Computed values

With r²SCAN + SOC, we obtain for Bi2 Ge1 Se4 in No. 166 (remark: The undoped crystal's own electrons and holes change the coefficient by 10 μV/K or more up to 10¹⁹ per cm³ at 600 K and up to 10²⁰ at 900 K, and the second set's often at heavier doping and lower temperature too. Those values hang on the gap, and on giving electrons and holes the same relaxation time. r2SCAN usually makes a gap too narrow. HSE06 gives these bands a gap of 0.33 eV) a Seebeck tensor component S_aa at 300 K without doping of -89 uV/K, a Seebeck tensor component S_aa at 600 K without doping of -36 uV/K, a Seebeck coefficient S_c of the undoped material at 300 K of 122 uV/K, a Seebeck coefficient S_c of the undoped material at 600 K of 318 uV/K and a Seebeck coefficient S_c of the undoped material at 900 K of 335 uV/K.
Calculations on electrons in pseudowollastonite-type BaGeO₃ with r²SCAN + SOC yield a maximum power factor divided by relaxation time at 300 K of 2.8 ×10¹⁰ W/(m K² s), a maximum power factor divided by relaxation time at 600 K of 7.8 ×10¹⁰ W/(m K² s) and a maximum power factor divided by relaxation time at 900 K of 14 ×10¹⁰ W/(m K² s).
Calculations on C₆H₁₃N₃O₁₁P₂Zn₂ in No. 2 with r²SCAN+rVV10 yield an energy above hull (E_hull) of 101 meV per atom, a cohesive energy (E_coh) of 4.62 eV atom⁻¹ and a density ρ of 2.34 g/cc.
Calculations on As2 Co1 Fe1 Li2 in No. 115 with r2SCAN yield an atomic volume of 15.0 Å³/atom.
With r2SCAN, we obtain for Cu2CrInO4 in C2/m (remark: not the ground state) a calculated band-gap energy of 1.12 eV.
Calculations on Ba1 In3 Pt1 in No. 107 with r2SCAN yield a closest Pt–In contact distance of 2.68 Å and a closest Ba–In contact distance of 3.60 Å.
Calculations on Br6 In1 Li2 Sb1 in No. 148 with r²SCAN+rVV10 yield an asymmetry parameter η of the Sb EFG tensor of 0.00, a magnitude of the Sb quadrupole coupling constant of 17.3 MHz, a maximum antimony nuclear quadrupole resonance (NQR) frequency of 5.19 MHz, a principal component of the electric field gradient at the bromine site of 21.6 ×10²¹ V/m², an asymmetry parameter η of the Br EFG tensor of 0.19 and a magnitude of the Br quadrupole coupling constant of 161 MHz.
Calculations on Sr2Au4ZnIn3 in P-4m2 with r2SCAN yield a width of the photon-energy range with hyperbolic dispersion of 0.00 eV and an absorptive part ε_2 of the interband dielectric function averaged from 800 to 2500 nm of 34.
Calculations on Li1 Nd1 O12 P4 in No. 15 with r2SCAN (remark: 4f levels left out) yield an energy above hull (E_hull) of 0.0 meV per atom and a density ρ of 3.38 g/cc. Experiment gives it a density of 3.4 g/cm³ (monoclinic).
Calculations on BaTh3As4 in R-3m with r²SCAN with the coupling to phonons yield a r2SCAN Sommerfeld coefficient of 9.94 mJ/(mol K²).
Calculations on CaRh2Sb2 in C2/m with r2SCAN yield a R at λ = 450 nm of 41 %, a R at λ = 550 nm of 47 %, a R at λ = 633 nm of 48 % and a R at λ = 650 nm of 48 %.
With r²SCAN+U shifted to the HSE06 gap, we obtain for Ba2Ni3O8 in C2/m a refractive index along a* (λ = 589 nm) of 2.62, a b-axis refractive index at 589 nm of 2.87 and a refractive index along the c axis at 589 nm of 2.93.
Calculations on As2 Ni8 P1 in No. 71 with r2SCAN yield an avg. Bader charge (Ni) of 0.10 e, an avg. Bader charge (As) of -0.23 e and an avg. Bader charge (P) of -0.32 e.
Calculations on FeON in I4/mmm with r2SCAN yield an average frequency weighted by the Fe partial VDOS of 211 cm-1, an average frequency weighted by the O partial VDOS of 373 cm-1 and an average frequency weighted by the N partial VDOS of 584 cm-1.
With r²SCAN+rVV10, we obtain for Sc4C3 in I-43d a density ρ of 3.87 g/cc, an energy above the convex hull of competing phases of -57 meV per atom and a cohesive energy (E_coh) of 6.38 eV atom⁻¹.
With r2SCAN, we obtain for Hf5 N5 Sc1 in No. 12 a 44 component of the elastic stiffness tensor in Voigt notation of 148 GPa, a 55 component of the elastic stiffness tensor in Voigt notation of 157 GPa, a 66 component of the elastic stiffness tensor in Voigt notation of 136 GPa, a 15 component of the elastic stiffness tensor in Voigt notation of 0.0 GPa, a 25 component of the elastic stiffness tensor in Voigt notation of 3.3 GPa and a 35 component of the elastic stiffness tensor in Voigt notation of 1.3 GPa.
With r²SCAN+rVV10, we obtain for Zr3Te4S2 in P3m1 a real dielectric function ε_1(633 nm) of -0.94 and an ε_2 at 633 nm of 12.
Calculations on Li3 Mn1 Ni3 O8 in No. 2 with r²SCAN+U yield an E_form of -1.59 eV atom⁻¹.
With r2SCAN, we obtain for Ba3 O9 Y4 in No. 155 a 5p-projected electron count per Ba site in the occupied bands of 5.9, a barium 5p band centre (filled states only, valence band top at zero) of -10.90 eV, a 4d-projected electron count per Y site in the occupied bands of 1.3, an yttrium 4d band centre (filled states only, valence band top at zero) of -1.79 eV, a 2p-projected electron count per O site in the occupied bands of 5.1 and an oxygen 2p band centre (filled states only, valence band top at zero) of -1.18 eV.
Calculations on EuSnSi3O9 in P-6c2 with r2SCAN yield an electron band mass of 0.65 m_0.
Calculations on electrons in Cd2 Mg1 O3 in No. 36 with HSE06 + SOC yield a maximum power factor divided by relaxation time at 300 K of 2.1 ×10¹⁰ W/(m K² s), a maximum power factor divided by relaxation time at 600 K of 5.9 ×10¹⁰ W/(m K² s) and a maximum power factor divided by relaxation time at 900 K of 11 ×10¹⁰ W/(m K² s).
With r2SCAN, we obtain for Ca2 Rh4 Sb3 Sc1 in No. 115 a real dielectric function ε_1(633 nm) of 1.4 and an ε_2 at 633 nm of 12.
With r²SCAN+rVV10, we obtain for Br1 Cs2 Hg1 in No. 63 a real dielectric function ε_1(633 nm) of 1.3 and an ε_2 at 633 nm of 2.3.
Calculations on the trigonal Se(101̄0)/cubic SrTiO₃(110) interface with r²SCAN+rVV10 yield an ideal work of separation of 0.325 J m-2, a closest atomic contact across the interface of 2.59 Å and an interfacial dipole shift of -0.153 eV.
With r2SCAN, we obtain for S4 Y5 Zn1 in No. 87 a R at λ = 450 nm of 35 %, a R at λ = 550 nm of 45 %, a R at λ = 633 nm of 53 % and a R at λ = 650 nm of 54 %.
With optB86b-vdW, we obtain for S4 Ta1 W1 in No. 187 a calculated band-gap energy of 0.00 eV.
Calculations on cubic CdSe in No. 216 (+1.5% biaxial strain in the (111) plane) with PBEsol yield an atomic volume of 28.6 Å³/atom. Experiment gives unstrained CdSe (P63mc) a volume of 28.05 Å³/atom (diffraction).
With r²SCAN+U+rVV10, we obtain for Br8 Li1 Mn2 Rb3 in No. 164 an energy above hull (E_hull) of 56 meV per atom and a density ρ of 3.60 g/cc.
With r2SCAN, we obtain for Co1 Pt2 in No. 139 a G-modulus of 98.9 GPa, a Young's modulus E of 261 GPa, a Poisson ratio of 0.32, a density ρ of 17.7 g/cc, a B of 239 GPa and an A^U of 0.67.
With r²SCAN with HSE06 band edges, we obtain for an Ag vacancy in Ag1 B1 O2 in No. 9 (in equilibrium with the phases into which the crystal would decompose) (remark: further charges may be stable) a defect formation energy at the valence band maximum (q = -1) of 1.44 eV.
Calculations on As4 Ga1 Si1 Zn2 in No. 121 with r2SCAN yield a G-modulus of 27.8 GPa, a Young's modulus E of 73.8 GPa, a Poisson ratio of 0.33, a density ρ of 5.01 g/cc, a B of 71.9 GPa and an A^U of 1.1.
Calculations on interstitial Al in α-Si3N4 in P31c with HSE06 (remark: further charges may be stable) yield a (+3/+2) defect level above the top of the valence band of 1.84 eV, a (+3/+2) defect level below the bottom of the conduction band of 4.30 eV, a (+2/+1) defect level above the top of the valence band of 2.37 eV and a (+2/+1) defect level below the bottom of the conduction band of 3.76 eV.